{"formula": "K2IrBr6 (Fm-3m, 36 atoms per cell, single crystal, 200 K, single-crystal X-ray diffraction)", "source": "measured", "cell volume V": "1081 Å³, or 30.04 Å³ per atom"}
{"formula": "TmFe4Cu3O12 (Im-3, 40 atoms per cell, 300 K, diffraction)", "source": "measured", "cell volume V": "390.5 Å³, or 9.76 Å³ per atom"}
{"formula": "UPb (I41/amd, 8 atoms per cell, diffraction)", "source": "measured", "cell volume V": "220.5 Å³, or 27.57 Å³ per atom"}
{"formula": "LuH2 (fluorite type, Fm-3m, 12 atoms per cell)", "source": "measured", "cell volume V": "127.5 Å³, or 10.62 Å³ per atom"}
{"formula": "Cu3AsS4 (I-42m, 16 atoms per cell, X-ray powder photographs)", "source": "measured", "cell volume V": "292.9 Å³, or 18.30 Å³ per atom"}
{"formula": "YbSnAu (Imm2, Z = 12, diffraction)", "source": "measured", "cell volume V": "836.4 Å³, or 23.23 Å³ per atom"}
{"formula": "CaMn2O4 (Pbcm, Z = 4, 2 K, diffraction)", "source": "measured", "cell volume V": "298 Å³, or 10.64 Å³ per atom"}
{"formula": "CuAsSe (Pbcn, Z = 24, diffraction)", "source": "measured", "cell volume V": "1533 Å³, or 21.29 Å³ per atom"}
{"formula": "NaGa4 (I4/mmm, 10 atoms per cell)", "source": "measured", "cell volume V": "201.2 Å³, or 20.12 Å³ per atom"}
{"formula": "UAl3 (L1_2 (AuCu3 type), Pm-3m, Z = 1)", "source": "measured", "cell volume V": "78.4 Å³, or 19.60 Å³ per atom"}
{"formula": "U2Ni2Sn (P4/mbm, 10 atoms per cell, 295 K, X-ray powder diffraction)", "source": "measured", "cell volume V": "194.9 Å³, or 19.49 Å³ per atom"}
{"formula": "RbZnF3 (6L hexagonal perovskite, P63/mmc, 30 atoms per cell, high-temperature form)", "source": "measured", "cell volume V": "434.7 Å³, or 14.49 Å³ per atom"}